Computed values

* Th2S5 [Pbcn]: DFT-r2SCAN calculated lowest direct bandgap 2.15 eV, calculated fundamental gap including spin–orbit effects 2.12 eV
* Sr3Ce2HfAs6 [C2/m]: DFT-HSE06 calculated lowest direct bandgap 1.04 eV, calculated fundamental gap including spin–orbit effects 0.64 eV, calculated minimum vertical band gap in the presence of SOC 0.87 eV
* NdSm3Cu2O8 [P4mm]: DFT-HSE06 (remark: 4f levels left out) calculated lowest direct bandgap 2.88 eV
* lanthanum scandium oxide [P6_3/mmc]: DFT-HSE06 calculated lowest direct bandgap 5.02 eV, calculated fundamental gap including spin–orbit effects 4.91 eV, mass density 5.14 g/cc, E_compound − E_competing phases 87 meV atom⁻¹ [measured: LaScO3 (Pnma): band gap = 6.0 eV (onset of optical conductivity); LaScO3 (perovskite, Pnma): density = 5.786 g/cm³ (from unit-cell volume)]
* ScAl(BO3)2 [R-3]: DFT-HSE06 calculated lowest direct bandgap 6.75 eV
* C3H8NO6PZn [P2_1/c]: r²SCAN+rVV10 calculated lowest direct bandgap 5.49 eV
* Tl2ScInO6 [R3]: DFT-r2SCAN calculated lowest direct bandgap 1.30 eV, calculated fundamental gap including spin–orbit effects 1.26 eV
* CaFe2O4-type BaDy2O4: DFT-HSE06 (remark: 4f levels left out) calculated lowest direct bandgap 4.75 eV
* Li4MnSn2Se7 [Cc]: DFT-HSE06 calculated lowest direct bandgap 2.47 eV
* ZnInGeAs3 [Cm]: DFT-HSE06 calculated lowest direct bandgap 0.31 eV, calculated fundamental gap including spin–orbit effects 0.24 eV, calculated minimum vertical band gap in the presence of SOC 0.24 eV
* Nowotny–Juza LiCdP: HSEsol calculated lowest direct bandgap 1.43 eV [measured: band gap = 1.3 eV (half-Heusler)]
* cubic antiperovskite Ba3BiN: DFT-HSE06 calculated lowest direct bandgap 0.51 eV, calculated fundamental gap including spin–orbit effects 0.38 eV, calculated minimum vertical band gap in the presence of SOC 0.38 eV